Calculated properties

Calculations on MoSi2-type PdTi2 [I4/mmm, tetragonal] ((100)-plane biaxial strain: -3%) with PET-OMat-S (machine-learned potential) yield a lowest optical phonon at the zone centre (negative if imaginary) of 156.2 cm⁻¹. Calculations on VSnTlI6 [P312, trigonal] with r²SCAN+U+rVV10 yield a quadrupole coupling size (V) of 0.068 MHz, a highest NQR line (V) of 0.015 MHz, a field gradient Vzz (I) of -34.5 ×10²¹ V/m², a field gradient's asymmetry (I) of 0.70, a quadrupole coupling size (I) of 575 MHz and a highest NQR line (I) of 160 MHz. With PBEsol, we obtain for CdHgZn2S3Se [Cm] a formation energy of -0.6 eV per atom. With r2SCAN, we obtain for Ga5Co2Hf [I4/mmm, tetragonal] a unscreened plasma energy of free electrons of 3.72 eV, a least unscreened plasma energy over polarisations of 2.98 eV, a lowest plasmon of 16.17 eV, a sunlight absorbed by an opaque piece of 46 %, a daylight through a 10 nm film of 22 % and a width of hyperbolic range of 0.00 eV. Calculations on C13H9FO3 [P-1, triclinic] with r²SCAN+rVV10 shifted to the HSE06 gap yield a refractive index at long wavelengths of 1.79, an electronic permittivity of 3.19, a refractive index at 589 nm of 1.84, a birefringence at long wavelengths of 0.362, a birefringence at 589 nm of 0.423 and a Abbe number of 18. With r2SCAN, we obtain for Eu3In2P4 [Pnnm] a volume of 25 Å³ per atom. Experimentally, it has a volume of 25.59 Å³/atom (90 K, diffraction). With r²SCAN+rVV10 with HSE06 band edges, we obtain for a film of tetragonal Ba2TiSi2O8 (100) on hexagonal WSe2 (0001) a valence offset (film less substrate) of -2.77 eV and a conduction offset (film less substrate) of 1.67 eV. Calculations on Pd5CoTi2 [Cmcm, orthorhombic] (double counting: fixed, bands: pbesol, kelvin: 600) with PBEsol+DMFT at 600 K with a fixed double counting yield a magnetic ions' share of the states at the poorer edge of the gap by DMFT, taken as 0 if there is no gap or a wide band sets it of 0.00 %. Calculations on a (010)-oriented K3OCl surface [Pnma, orthorhombic] (K termination above O, from the bulk band edges) with HSE06 yield a surface electron affinity of 0.6 eV. Calculations on Ag2In2GeS6 [Cc] with r²SCAN shifted to the HSE06 gap yield a theoretical onset above band gap of 0.24 eV, an onset of direct absorption at 10 per μm of 3.50 eV, a direct absorption at 589 nm of 0.043 per μm and an efficiency of an ideal solar cell 0.5 μm thick by direct absorption of 14.7 %. With MACE-MPA-0 (machine-learned potential), we obtain for In6N4PAs [P3m1, trigonal] a formation energy of 0.1 eV per atom. Calculations on Ag2RhCl6 [R-3] with HSE06+D3(BJ) yield a density of states within about 0.2 eV of the Fermi level of 0.996 states/eV per atom. Calculations on C2H12F6N2O6P2U2 [P-1, triclinic] with r²SCAN+rVV10 yield a nearest neighbours (N–H) of 1.03 Å, a nearest neighbours (H–C) of 1.09 Å, a nearest neighbours (H–P) of 1.40 Å, a nearest neighbours (P–O) of 1.53 Å, a nearest neighbours (H–F) of 1.95 Å and a nearest neighbours (U–F) of 2.18 Å. Calculations on C12H19NNiSi [P-1, triclinic] with r²SCAN+rVV10 yield an energy above hull of 194 meV/atom, a cohesive energy of 4.52 eV/atom and a density of 1.41 g/cm³. With r2SCAN, we obtain for Sc2H3P3O9 [P63/m, hexagonal] an electronic permittivity of 2.62, an ionic permittivity of 3.17, a refractive index of 1.62, a birefringence of 0.045, a reflectance below the gap of 0.056 and an electronic polarisability of 19.6 Å³ per formula unit. With r²SCAN+U, we obtain for UAlBa2O6 [Fm-3m, cubic] an energy above hull of 0.0 meV/atom and a density of 7.56 g/cm³. With HSE06, we obtain for InMnTeO6 [Pc, monoclinic] a theoretical band gap of 2.3 eV. With r²SCAN+rVV10, we obtain for ordered Mg0.5Hg0.5Te [I-42d, tetragonal] an electron density of states mass of 0.13 m_e, an effective density of conduction states at 300 K of 1.2e+18 per cm³, a distance to the next conduction band of 1.08 eV, a hole mass of 0.71 m_e, a hole density of states mass of 1.6 m_e and an effective density of valence states at 300 K of 5.1e+19 per cm³. Calculations on ordered Hg0.5Cd0.5Se [Pmn21, orthorhombic] with r²SCAN+rVV10 yield an electron mass (along a) of 0.031 m_e, an electron mass (along b) of 0.035 m_e and an electron mass (along c) of 0.039 m_e. Calculations on Au9AgCr2 [P4/mmm, tetragonal] with r²SCAN with spin–orbit coupling yield an orbital moments (spins along c, Cr) of -0.040 μB, an orbital moments (spins along c, Ag) of 0.002 μB and an orbital moments (spins along a, Ag) of 0.004 μB. Calculations on WHgO3F2 [P21/m, monoclinic] with r2SCAN yield a distance to the next valence band of 0.00 eV. Calculations on Ag2BaSeS [I4cm, tetragonal] with r²SCAN+rVV10 yield a field gradient Vzz (Ag) of 15.2 ×10²¹ V/m², a field gradient's asymmetry (Ag) of 0.29, a field gradient Vzz (Ba) of -1.00 ×10²¹ V/m², a field gradient's asymmetry (Ba) of 0.00, a quadrupole coupling size (Ba) of 5.71 MHz and a highest NQR line (Ba) of 2.86 MHz. Calculations on ordered LaTe0.25Se0.25S0.5 [P2/m, monoclinic] with r²SCAN+rVV10 yield a colour CIELAB (L*) of 54, a colour CIELAB (a*) of 25, a colour CIELAB (b*) of 13 and a colour CIELAB (C*) of 28. With r2SCAN, we obtain for GaHf3C2 [P63/mmc, hexagonal] a net magnetic moment of 0.0 μB per atom.